Experiment gives GaN (P63mc) a volume of 11.52 Å³/atom (diffraction). With vdW-DF3-opt1, we obtain for wurtzite GaN (space group #186) a mean atomic volume of 11.5 Å3/atom.
With r2SCAN+rVV10, we obtain for rhombohedral AmCsS2 (space group #166) an ε2^inter(3 eV) of 1.9 and an ε2^inter(5 eV) of 4.1.
Calculations on orthorhombic GeSc3Se2 (space group #71) with DFT-r2SCAN yield a density of 4.90 g/cm³, an energy relative to the most stable decomposition products of -19 meV atom⁻¹, a cohesive energy (E_coh) of 5.11 eV/atom and a DOS(EF) of 0.31 per eV per atom.
With r2SCAN+rVV10, we obtain for tantalum nitride (10-10) [P-6m2] grown on barium metasilicate (001) [P2_12_12_1] a shortest nearest-neighbor distance across the interface of 1.96 Å and a dipole potential step across the interface of 3.00 eV.
Calculations on CaPt2 (space group P63/mmc) with DFT-r2SCAN yield a real part of the dielectric function at 633 nm of -5.4 and an optical dielectric constant (imaginary part, 633 nm) of 20.
Calculations on hexagonal Bi2NiZr6 (space group #189) with DFT-r2SCAN yield a bare plasma frequency ωpl of 3.04 eV, a root-mean-square Fermi velocity of 3.27 ×10⁵ m/s, a ρ0 × λ of 18.2 ×10⁻¹⁶ Ω m², a min. plasma freq. of 1.66 eV, a largest principal plasma frequency of 4.71 eV and a product of bulk resistivity and mean free path (ρ0λ) along the optimal axis of 7.71 ×10⁻¹⁶ Ω m².
With DFT-HSE06, we obtain for trigonal As2CNV4 (space group #164) (constrained to the V4Au2CN lattice) a theoretical E_gap of 0.00 eV.
Calculations on MgO2 (space group Pa-3) (-1.5% biaxial strain in the (001) plane) with DFT-HSE06 yield a lowest q = 0 optical phonon frequency ν_opt (minus sign if imaginary) of 223.7 cm-1.
With DFT-r2SCAN, we obtain for tetragonal CuFe2Ni (space group #99) an ε2^inter(3 eV) of 14 and an ε2^inter(5 eV) of 5.8.
With r2SCAN+rVV10, we obtain for boron arsenide (110) [F-43m] grown on barium metaplumbate (001) [Imma] a work of separation of 3.21 J/m2 and a shortest nearest-neighbor distance across the interface of 1.34 Å.
Calculations on a P atom occupying an O lattice site (P_O) in rutile O2Sn with DD-RSH-CAM (remark: further charges may be stable) yield a charge-state transition level (+1/+3) referenced to the VBM of 3.34 eV, a charge-state transition level (+1/+3) under the CBM of 0.81 eV, a charge-state transition level (0/+1) referenced to the VBM of 3.73 eV, a donor ionization energy (0/+1) of 0.41 eV, an acceptor ionization energy (−1/0) of 4.03 eV and a charge-state transition level (−1/0) under the CBM of 0.11 eV.
With DFT-r2SCAN, we obtain for monoclinic BiGaTe2 (space group #12) a unit-cell edge length a of 7.715 Å, a lattice parameter b of 4.453 Å, a c-axis lattice parameter of 7.684 Å, a density of 7.128 g/cm³, an average nearest-neighbour interatomic distance of 3.131 Å and a mean bond length at the Te site for 6-fold coordination of 3.145 Å.
With DFT-r2SCAN, we obtain for RbHgRhF6 (space group P312) an electron effective mass of 1.10 m₀.
Calculations on orthorhombic Ag2BaS4Sn (space group #23) with DFT-PBEsol yield a heat of formation of -0.78 eV/atom.
With r2SCAN+U, we obtain for the (100) surface of GeVO4 (space group I41md) (ending in O over GeVO2, from the bulk band edges) a VBM depth below vacuum of 6.92 eV.
With r2SCAN+rVV10, we obtain for tantalum dioxide (110) [P4_2/mnm] grown on aluminum nitride (11-20) [P6_3mc] a shortest nearest-neighbor distance across the interface of 1.81 Å and a dipole potential step across the interface of 0.62 eV.
Calculations on electrons in the conduction band of hexagonal AuSmSn (space group #186) with r2SCAN+SOC (remark: The undoped crystal's own electrons and holes change the coefficient by 10 μV/K or more up to 10²¹ per cm³ at 300 K, up to 10²¹ at 600 K and up to 10²¹ at 900 K, and the second set's often at heavier doping and lower temperature too. Those values hang on the overlap, and on giving electrons and holes the same relaxation time. r2SCAN can close a real gap. In the DFT code and without spin-orbit coupling, HSE06 gives these bands no gap) yield a maximum S²σ/τ at room temperature of 9.3 ×10¹⁰ W/(m K² s), a maximum S²σ/τ at 600 K of 19 ×10¹⁰ W/(m K² s) and a maximum S²σ/τ at 900 K of 22 ×10¹⁰ W/(m K² s).
Calculations on tetragonal As2KMg2Rb (space group #99) with DFT-PBEsol yield a theoretical smallest valence-to-conduction band gap at the same k-point of 1.181 eV.
Calculations on the (110) facet of tetragonal AlIn3Pd4 (space group #123) (6.6-Å-thick slab) with DFT-r2SCAN yield a density of states N(E) averaged over approximately EF ± 0.2 eV of 0.483 states/eV per atom.
With PBE0-1/3, we obtain for BaSrO4 (space group Amm2) (remark: doubtful: the cell and its end members may not have kept one structure) an excess enthalpy over a mechanical mixture of Cmcm SrO2 and Cmcm BaO2 of 29.91 meV atom⁻¹.
With r2SCAN+SOC, we obtain for electrons in the conduction band of scheelite-type AgO4Tc a maximum S²σ/τ at room temperature of 8.7 ×10¹⁰ W/(m K² s), a maximum S²σ/τ at 600 K of 19 ×10¹⁰ W/(m K² s) and a maximum S²σ/τ at 900 K of 27 ×10¹⁰ W/(m K² s).
In the lab, unstrained B2Hf (P6/mmm) shows a band gap of 0 eV (a metal, no gap). With DFT-PBEsol, we obtain for AlB2-type B2Hf (space group #191) (+3% uniaxial deformation along [0001]) a theoretical E_gap of 0.00 eV.
With r2SCAN+U, we obtain for monoclinic Am2CrO6Ta (space group #12) a per-atom electron population of the occupied Cr(3d) states of 4.1, an occupied Cr 3d band center relative to the Fermi level of -4.69 eV, a per-atom electron population of the occupied Am(6d) states of 0.9, an occupied Am 6d band center relative to the Fermi level of -6.23 eV, a per-atom electron population of the occupied Am(5f) states of 6.8 and an occupied Am 5f band center relative to the Fermi level of -0.36 eV.
Calculations on CoMnSeO6 (space group C2/c) with r2SCAN+U yield an onset of opposite-spin states below the top of the valence band of 0.14 eV and an E_CBM(opposite spin) − E_CBM of 1.76 eV.